Simulation summary

orthorhombic Ag2 Mn1 S4 Sn1 (Pmn21); DFT (r2SCAN); entropy of lattice vibrations at 50 K: 56.8 J/(mol K); entropy of lattice vibrations at 100 K: 123.2 J/(mol K); entropy of lattice vibrations at 200 K: 224.8 J/(mol K); entropy of lattice vibrations at 298 K: 296.0 J/(mol K); entropy of lattice vibrations at 600 K: 429.6 J/(mol K); entropy of lattice vibrations at 1000 K: 530.4 J/(mol K)
3R-GaSe; r2SCAN+rVV10; entropy of lattice vibrations at 50 K: 9.0 J/(mol K); entropy of lattice vibrations at 100 K: 25.2 J/(mol K); entropy of lattice vibrations at 200 K: 52.0 J/(mol K); entropy of lattice vibrations at 298 K: 70.2 J/(mol K); entropy of lattice vibrations at 600 K: 103.8 J/(mol K); entropy of lattice vibrations at 1000 K: 129.0 J/(mol K) [expt.: GaSe (P-6m2): standard entropy 71.7 J/(mol K) (298 K, low-temperature calorimetry)]
rhombohedral K3 O8 Sn1 Tl3 (R-3m); DFT (r2SCAN); entropy of lattice vibrations at 50 K: 42 J/(mol K); entropy of lattice vibrations at 100 K: 125 J/(mol K); entropy of lattice vibrations at 200 K: 279 J/(mol K); entropy of lattice vibrations at 298 K: 398 J/(mol K); entropy of lattice vibrations at 600 K: 639 J/(mol K); entropy of lattice vibrations at 1000 K: 825 J/(mol K)
Pb15TiO17 (Pmm2); r2SCAN+rVV10; entropy of lattice vibrations at 100 K: 419 J/(mol K); entropy of lattice vibrations at 200 K: 782 J/(mol K); entropy of lattice vibrations at 298 K: 1053 J/(mol K); entropy of lattice vibrations at 600 K: 1584 J/(mol K); entropy of lattice vibrations at 1000 K: 1993 J/(mol K)
tetragonal B2 Ca2 Ge1 O7 (P-421m); DFT (r2SCAN); entropy of lattice vibrations at 50 K: 5 J/(mol K); entropy of lattice vibrations at 100 K: 30 J/(mol K); entropy of lattice vibrations at 200 K: 102 J/(mol K); entropy of lattice vibrations at 298 K: 168 J/(mol K); entropy of lattice vibrations at 600 K: 329 J/(mol K); entropy of lattice vibrations at 1000 K: 468 J/(mol K)
Ba6Te3Se2S (C2/m); r2SCAN+rVV10; entropy of lattice vibrations at 50 K: 102 J/(mol K); entropy of lattice vibrations at 100 K: 252 J/(mol K); entropy of lattice vibrations at 200 K: 442 J/(mol K); entropy of lattice vibrations at 298 K: 558 J/(mol K); entropy of lattice vibrations at 600 K: 766 J/(mol K); entropy of lattice vibrations at 1000 K: 918 J/(mol K)
tetragonal Al3 As2 Cu1 Se2 (P-4m2); DFT (r2SCAN); entropy of lattice vibrations at 50 K: 25.6 J/(mol K); entropy of lattice vibrations at 100 K: 78.4 J/(mol K); entropy of lattice vibrations at 200 K: 172.0 J/(mol K); entropy of lattice vibrations at 298 K: 240.0 J/(mol K); entropy of lattice vibrations at 600 K: 371.2 J/(mol K); entropy of lattice vibrations at 1000 K: 472.0 J/(mol K)
chalcopyrite LiGaTe2; r2SCAN+rVV10; entropy of lattice vibrations at 50 K: 27.6 J/(mol K); entropy of lattice vibrations at 100 K: 62.0 J/(mol K); entropy of lattice vibrations at 200 K: 114.0 J/(mol K); entropy of lattice vibrations at 298 K: 149.6 J/(mol K); entropy of lattice vibrations at 600 K: 216.8 J/(mol K); entropy of lattice vibrations at 1000 K: 267.2 J/(mol K)